Computed values

crystal, symmetry, system, measured, functional, remark, result
LiAlSe2 (lithium aluminum selenide), P-3m1, -, "LiAlSe2 (Pna21): band gap 3.6 eV (powder, optical band gap)", HSE06, -, calculated E_g (direct) 3.400 eV; direction-averaged hole mass m_h (harmonic mean) 0.456 m0
K2TlSbI6, R3, -, -, r2SCAN+rVV10, -, volume 45.3 Å^3/atom
Li2SO4·H2O, P21, using the r²SCAN-relaxed structure, -, "r2SCAN with independent particles and HSE06's gap, where absorption reaches 1 per μm", -, calculated optical band gap 8.71 eV
Ni2Rh9Cu, P4/mmm, -, -, r²SCAN, -, N_3d(E_F) of Ni in states/(eV·Ni atom) 0.63; N_4d(E_F) of Rh in states/(eV·Rh atom) 1.00; N_3d(E_F) of Cu in states/(eV·Cu atom) 0.33
TiPtCu4, F-43m, -, -, r²SCAN, -, C11 299 GPa; C12 134 GPa; C44 72.6 GPa
K2Be5As4, Cmcm, -, -, r²SCAN, -, mean net atomic charge of K from Bader analysis 0.75 e; mean net atomic charge of Be from Bader analysis 1.55 e; mean net atomic charge of As from Bader analysis -2.32 e
ZrTi4Rh5, P4/mmm, -, -, r²SCAN, -, mean imaginary part of the interband dielectric function from 800 to 2500 nm 38
Sr2CoO2Br2, I4/mmm, -, -, r2SCAN+U+rVV10, -, C11 139 GPa; C12 73.6 GPa; C13 28.1 GPa; C33 40.2 GPa; C44 30.4 GPa; C66 73.4 GPa
Ni5GeAs2, Immm, -, -, r²SCAN, -, CIELAB lightness L* 80; redness (a*) -1; b* value 13; CIELAB chroma 13
NiCo5Te8, F-43m, -, -, r²SCAN, -, V_zz(Ni) 0.00 ×10²¹ V/m²
TaPd2Au2, C2/m, -, -, r²SCAN, -, "unscreened Drude plasma frequency ħω_p 3.70 eV; minimum principal-axis bare plasma energy ħω_p,min 3.34 eV; ħω of the lowest plasmon 21.81 eV; solar absorptance of an opaque sample 45 %; visible light transmittance of a 10 nm film 17 %; bandwidth of hyperbolic dispersion 0.00 eV"
MnRh, Pm-3m, -, "MnRh (tetragonal CuAu (L1_0) type, P4/mmm): ordered moment 2.3 μB (for Mn, 77 K, neutron diffraction)", r2SCAN+rVV10, the magnetic order is undecided, highest magnetic moment on any atom 3.68 μ_B; magnetic polarization J 1.77 T; spin polarization ratio at the Fermi energy (absolute value) 69 %; FM stabilisation energy against the most favourable competing order 5 meV per magnetic atom
Cs2Te3, Cmc21, "N incorporated on the Te sublattice, 4a site at x = 0, y = 0.28, z = 0.65, growth conditions giving the lowest defect formation energy", -, r2SCAN+rVV10 with HSE06 band edges, -, formation energy (E_F = E_g/2) 3.89 eV
Ta2Ni4Al, R-3m, -, -, r²SCAN, -, density 11.37 g cm⁻³; energy above the convex hull of competing phases 115 meV per atom; E_coh 5.75 eV per atom; electronic DOS g(E_F) 0.67 per eV per atom
Ba2BiAsO6, R-3, same cell size and shape as Ba2BiSbO6, -, rMS-RPBEl, -, electron effective mass 0.28 m0
CaZnGa, P-6m2, -, -, r²SCAN, -, "resistivity × MFP, worst axis 21.6 ×10⁻¹⁶ Ω m²"